crystal & symmetry & case & experiment & functional & result \\
\hline
FeCoAl2 & P4/mmm & double counting: fixed, bands: r2scan, kelvin: 600 & - & r2SCAN+DMFT at 600 K with a fixed double counting, paramagnetic & paramagnet's gap by DMFT 0.0 eV; paramagnet's largest lasting local moment along one axis by DMFT 1.02 μB; largest instantaneous local moment along one axis by DMFT 1.83 μB \\
Mn3Co4Ge & I4/mmm & u: 5.0, j: 0.61, double counting: fixed, bands: r2scan, kelvin: 480 & - & r2SCAN+DMFT at 480 K with U = 5 eV, J = 0.61 eV and a fixed double counting, paramagnetic & paramagnet's gap by DMFT 0.0 eV; paramagnet's largest lasting local moment along one axis by DMFT 2.96 μB; largest instantaneous local moment along one axis by DMFT 3.25 μB \\
GdFeB4 & Pbam & - & - & PBEsol+DMFT at 600 K with a fixed double counting, paramagnetic & paramagnet's gap by DMFT 0.0 eV; mass enhancement by DMFT 1.54; electronic heat capacity coefficient γ by DMFT, per formula unit 10.3 mJ/(mol K²); largest instantaneous local moment along one axis by DMFT 1.78 μB; paramagnet's largest lasting local moment along one axis by DMFT 0.53 μB \\
GdFe5Al4 & Pmmm & double counting: fixed, bands: r2scan, kelvin: 600 & - & r2SCAN+DMFT at 600 K with a fixed double counting, paramagnetic & paramagnet's gap by DMFT 0.0 eV; paramagnet's largest lasting local moment along one axis by DMFT 1.51 μB; largest instantaneous local moment along one axis by DMFT 2.11 μB \\
B20 manganese monosilicide & P2_13 & j: 1.09, double counting: fixed, bands: r2scan, kelvin: 600 & MnSi (P213): band gap 0 eV (a metal, no gap) & r2SCAN+DMFT at 600 K with J = 1.09 eV and a fixed double counting, paramagnetic & paramagnet's gap by DMFT 0.0 eV; paramagnet's largest lasting local moment along one axis by DMFT 1.20 μB; largest instantaneous local moment along one axis by DMFT 2.29 μB \\
Heusler Co2TiSn & - & - & - & PBEsol+DMFT at 600 K with a fixed double counting, paramagnetic & paramagnet's gap by DMFT 0.0 eV; mass enhancement by DMFT 2.06; electronic heat capacity coefficient γ by DMFT, per formula unit 26.1 mJ/(mol K²); largest instantaneous local moment along one axis by DMFT 1.59 μB; paramagnet's largest lasting local moment along one axis by DMFT 0.56 μB \\
CoRhBi & F-43m & double counting: fixed, bands: r2scan, kelvin: 600 & - & r2SCAN+DMFT at 600 K with a fixed double counting, paramagnetic & paramagnet's gap by DMFT 0.0 eV; paramagnet's largest lasting local moment along one axis by DMFT 0.49 μB; largest instantaneous local moment along one axis by DMFT 1.46 μB \\
TaFeP & Pnma & - & - & PBEsol+DMFT at 600 K with a fixed double counting, paramagnetic & paramagnet's gap by DMFT 0.0 eV; mass enhancement by DMFT 1.22; electronic heat capacity coefficient γ by DMFT, per formula unit 2.1 mJ/(mol K²); largest instantaneous local moment along one axis by DMFT 1.66 μB; paramagnet's largest lasting local moment along one axis by DMFT 0.09 μB \\
MnP-type vanadium monosulfide & - & double counting: fixed, bands: pbesol, kelvin: 600 & - & PBEsol+DMFT at 600 K with a fixed double counting, paramagnetic & paramagnet's gap by DMFT 0.0 eV; mass enhancement by DMFT 1.50; electronic heat capacity coefficient γ by DMFT, per formula unit 7.2 mJ/(mol K²); paramagnet's largest lasting local moment along one axis by DMFT 0.40 μB; largest instantaneous local moment along one axis by DMFT 1.89 μB \\
CoTa2O7 & I-4m2 & j: 1.1, double counting: following, bands: r2scan, kelvin: 600 & - & r2SCAN+DMFT at 600 K with J = 1.1 eV, paramagnetic & paramagnet's gap by DMFT 0.0 eV; paramagnet's largest lasting local moment along one axis by DMFT 0.98 μB; largest instantaneous local moment along one axis by DMFT 1.62 μB \\
TiIrZn & Pnma & double counting: fixed, bands: r2scan, kelvin: 600 & - & r2SCAN+DMFT at 600 K with a fixed double counting, paramagnetic & paramagnet's gap by DMFT 0.0 eV; mass enhancement by DMFT 1.10; electronic heat capacity coefficient γ by DMFT, per formula unit 3.5 mJ/(mol K²); lasting local moment by DMFT 0.10 μB; instantaneous local moment by DMFT 1.573 μB \\
ditungsten boride (W2B) & I4/mcm & - & band gap 0 eV (a metal, no gap) & r2SCAN+DMFT at 600 K with a fixed double counting, paramagnetic & paramagnet's gap by DMFT 0.0 eV; mass enhancement by DMFT 1.07; instantaneous local moment by DMFT 1.691 μB \\